DFT results

Task: estimate the r2SCAN+rVV10 result for a hexagonal MoP(10-10)/cubic Si(111) stack.
Answer: shortest distance across the interface 2.26 Å and interface dipole (ID) 0.743 eV

Task: estimate the r2SCAN with HSE06 band edges result for a H interstitial (H(i)) in Mg3Rb4H10 (Cmce) (μ_i fixed by the host's decomposition phases).
Answer: defect formation energy with E_F halfway between the VBM and CBM 1.37 eV

Q: What does r2SCAN+rVV10 give for HoSCl (Pmmn)?
A: The average volume per atom is 26.0 Å^3/atom.

Q: What does r2SCAN give for cubic PbCsF3?
A: The ρ_calc is 5.844 g/cm3, the mean nearest-neighbor separation is 2.616 Å, the unit-cell parameter a is 4.832 Å and the mean bond length between the F site and its 2 nearest neighbours is 2.416 Å.
In experiments on it, the density is 6 g/cm³ and a = 4.81 Å (perovskite, high-temperature form).

Q: What does HSE06+D3 give for zinc-blende MgTe?
A: The average volume per atom is 32.1 Å^3/atom.
Measurements on MgTe (P63mc) find a volume of 33.00 Å³/atom (diffraction).

Q: What does r2SCAN give for the KErS2O8(010) surface (P21/c) (top layer O, then K)?
A: The outward relaxation of surface O atoms relative to the slab center is -0.17 Å.

Q: What does r2SCAN give for RuGdO4 (P-1)?
A: The average volume per atom is 12.3 Å^3/atom.

Q: What does r2SCAN give for CrTiC2 (P63/mmc) (nonmagnetic calculation)?
A: The formation enthalpy is -0.43 eV per atom.

Task: estimate the r2SCAN+rVV10 result for Pu3PaTl3S8 (R-3m).
Answer: magnetization M 0.00 Bohr magnetons per atom

Task: estimate the r2SCAN shifted to the HSE06 gap result for Cu2AgCaF8 (I-4).
Answer: n_⊥c (λ = 589 nm) 2.10 and index of refraction along c at a wavelength of 589 nm 1.71

Task: estimate the PBEsol+DMFT at 600 K with a fixed double counting result for GaMn4V2Ti (I4/mmm) (double counting: fixed, kelvin: 600).
Answer: magnetic-ion share of the DMFT DOS at the gap edge where that share is smaller (0 if gapless or if a wide band sets the gap) 0.00 %

Q: What does r2SCAN give for HfGd2O5 (C2/c)?
A: The ⟨q_Bader⟩(Gd) is 2.14 e, the ⟨q_Bader⟩(Hf) is 2.71 e and the ⟨q_Bader⟩(O) is -1.40 e.